Calculations on Pd8PtSb2 [#71] with DFT-r2SCAN yield a mean atoms-in-molecules (AIM) basin volume for Pd of 16.2 Å^3, a mean atoms-in-molecules (AIM) basin volume for Pt of 17.7 Å^3 and a mean atoms-in-molecules (AIM) basin volume for Sb of 16.8 Å^3. Calculations on Cs3Al2SbTe3 [C2] with HSE06+D3 yield an E_f of -0.8 eV per atom. With DFT-r2SCAN, we obtain for NbFeB [#189] a cell volume per atom of 11 Å3/atom. In the lab, it shows a volume of 11.22 Å³/atom (diffraction). Calculations on η-W4Co2C with DFT-r2SCAN yield an absolute local spin moment on Co including SOC of 0.95 μ_B and a total spin magnetization with SOC of 1.76 μB per formula unit.